Calculated properties

In the lab, TeO2 (P43212) shows a highest zone-centre phonon of 786 cm⁻¹ (single crystal, 85 K, Raman scattering). Calculations on tellurium dioxide (P2_12_12_1) with r2SCAN+D4 yield a scattering efficiency S of the strongest band at Raman shifts above 50 cm⁻¹ of 814.8 10⁻⁹ per cm and steradian, a total Raman efficiency S_tot for shifts above 50 cm⁻¹ without LO lines of 2990.1 10⁻⁹ per cm and steradian, an area fraction of the strongest peak in the Raman spectrum of 27 % and a maximum phonon frequency ω_max at the Gamma point (no NAC) of 814 cm^-1.